How well do first-principles methods describe α-Ta2C?

Band gap
- calculated, v2-sregTM: 0.00 eV
- calculated, MN15-L: 0.00 eV
- calculated, r2SCAN+SOC: 0.00 eV
- calculated, AM05: 0.00 eV
- calculated, GW (G₀W₀@PBE): 0.00 eV
- calculated, OFR2: 0.00 eV
- calculated, DFT-PBE: 0.00 eV
- calculated, DFT-r2SCAN: 0.00 eV
- calculated, DFT-PBEsol: 0.00 eV
- calculated, optB88-vdW: 0.00 eV
- calculated, HISS: 0.00 eV
- calculated, DFT (LDA): 0.00 eV
- calculated, DFT-HSE06: 0.00 eV
- calculated, rVV10: 0.00 eV
- experiment: 0 eV (a metal, no gap)

Volume
- calculated, DFT (LDA): 13.35 Å³/atom
- calculated, PBE0: 13.73 Å³/atom
- calculated, DFT-PBE: 13.98 Å³/atom
- calculated, PET-OMATPES (a learned potential that was trained on r2SCAN), at its own relaxed structure and not DFT's: 13.84 Å³/atom
- calculated, MACE-MPA-0 (machine-learned potential): 13.82 Å³/atom
- calculated, r2SCAN+D3: 13.66 Å³/atom
- calculated, vdW-DF-C09: 13.65 Å³/atom
- calculated, DFT-HSE06: 13.74 Å³/atom
- calculated, DFT-PBEsol: 13.63 Å³/atom
- calculated, AM05: 13.57 Å³/atom
- calculated, B3LYP: 14.09 Å³/atom
- calculated, DFT-r2SCAN: 13.8 Å³/atom
- calculated, optB86b-vdW: 13.77 Å³/atom
- calculated, BLYP: 14.39 Å³/atom
- experiment: 13.77 Å³/atom (293 K, diffraction)

Lattice constant a
- calculated, AM05: 3.09 Å
- calculated, DFT-PBEsol: 3.097 Å
- calculated, OFR2: 3.102 Å
- calculated, DFT (LDA): 3.076 Å
- calculated, HSE06+D3: 3.073 Å
- calculated, DFT-HSE06: 3.096 Å
- calculated, DFT-PBE: 3.123 Å
- calculated, B3LYP: 3.138 Å
- calculated, vdW-DF2: 3.174 Å
- calculated, DFT-r2SCAN: 3.111 Å
- calculated, PBE0: 3.108 Å
- calculated, BLYP: 3.158 Å
- calculated, optB88-vdW: 3.121 Å
- calculated, RPBE: 3.136 Å
- experiment: 3.091 Å (α, hexagonal)
- experiment: 3.094 Å
- experiment: 3.104 Å (anti-CdI2 type, neutron powder diffraction)
- experiment: 3.1 Å (CdI2 type (C6))

Superconducting temperature
- calculated, anisotropic Eliashberg theory in r2SCAN: 0 K
- calculated, Eliashberg theory (on r2SCAN's linear response, with PBEsol's spin-orbit correction), by isotropic Eliashberg theory: 0 K
- calculated, DFT-r2SCAN: 0 K
- calculated, anisotropic Eliashberg theory in PBEsol: 0 K
- calculated, PBEsol with spin–orbit coupling: 0 K
- calculated, isotropic Eliashberg theory in r2SCAN: 0 K
- calculated, isotropic Eliashberg theory in PBEsol: 0 K
- experiment: 3.26 K
- experiment: 3.2 K

Formation energy
- calculated, SG4: -0.672 eV/atom
- calculated, PET-OMat-S (machine-learned potential): -0.635 eV/atom
- calculated, DFT-PBEsol: -0.655 eV/atom
- calculated, DFT-PBE: -0.617 eV/atom
- calculated, PBE0: -0.789 eV/atom
- calculated, DFT (LDA): -0.652 eV/atom
- calculated, DFT-r2SCAN: -0.698 eV/atom
- calculated, B3LYP: -0.68 eV/atom
- calculated, DFT-HSE06: -0.787 eV/atom
- calculated, rev-vdW-DF2: -0.643 eV/atom
- calculated, r2SCANh: -0.749 eV/atom
- calculated, revPBE: -0.601 eV/atom
- calculated, vdW-DF-cx: -0.668 eV/atom
- calculated, PET-MAD (a learned potential that was trained on r2SCAN), at its own relaxed structure and not DFT's: -0.686 eV/atom
- experiment: -51 kcal/mol, or -0.737 eV/atom (formation enthalpy, 298 K)

Heat capacity at 300 K
- calculated, DFT-r2SCAN: 60.3 J/(K mol Ta2C)
- calculated, r2SCAN, quasi-harmonic to first order, at constant pressure, with the electrons' part, if any: 60.3 J/(K mol Ta2C)
- calculated, PET-OMAD-S (machine-learned potential): 59.61 J/(K mol Ta2C)
- calculated, r2SCAN, quasi-harmonic to first order, at constant pressure: 60.3 J/(K mol Ta2C)
- calculated, DFT-PBEsol: 59.79 J/(K mol Ta2C)
- calculated, PBEsol, quasi-harmonic to first order, at constant pressure: 60 J/(K mol Ta2C)
- experiment: 60.95 J/(mol K) (heat capacity, 298.15 K)
- experiment: 14.6 cal/(mol K) (heat capacity)
- experiment: 60.9 J/(mol K) (heat capacity, hexagonal, 298 K)

Lattice thermal conductivity at 300 K
- calculated, DFT-r2SCAN: 230 W/(m K)
- experiment: 36 W/(m K) (thermal conductivity, ceramic, 293 K, pressed and sintered)

Entropy at 300 K
- calculated, DFT-PBEsol: 71.91 J/(K mol Ta2C)
- calculated, PET-OMAD-S (machine-learned potential): 74.4 J/(K mol Ta2C)
- experiment: 83.7 J/(mol K) (standard entropy, hexagonal, 298 K)
- experiment: 81.6 J/(mol K) (standard entropy, α, hexagonal, 298 K)
- experiment: 20.7 cal/(mol K) (standard entropy, 298 K)

Lattice constant c
- calculated, DFT-r2SCAN: 4.943 Å
- calculated, r2SCAN0: 4.914 Å
- calculated, DFT-PBEsol: 4.923 Å
- calculated, r2SCAN-L: 4.955 Å
- calculated, revTPSS: 4.928 Å
- calculated, PBE0: 4.924 Å
- calculated, r2SCANh: 4.925 Å
- calculated, AM05: 4.917 Å
- calculated, DFT-HSE06: 4.927 Å
- calculated, BEEF-vdW: 4.962 Å
- calculated, OFR2: 4.927 Å
- calculated, r2SCAN+rVV10: 4.932 Å
- calculated, DFT-PBE: 4.962 Å
- calculated, DFT (LDA): 4.891 Å
- experiment: 4.938 Å (β, hexagonal)

Thermal expansion at 300 K
- calculated, r2SCAN, quasi-harmonic to first order: 4.4 10⁻⁶/K
- calculated, PET-OMAD-S (machine-learned potential): 5.275 10⁻⁶/K
- calculated, PBEsol, quasi-harmonic to first order: 4.2 10⁻⁶/K
- calculated, PBEsol, fully quasi-harmonic: 4.3 10⁻⁶/K
- calculated, DFT-r2SCAN: 4.4 10⁻⁶/K
- calculated, DFT-PBEsol: 4.143 10⁻⁶/K
- calculated, r2SCAN, fully quasi-harmonic: 4.5 10⁻⁶/K
- experiment: 7.8 10⁻⁶/K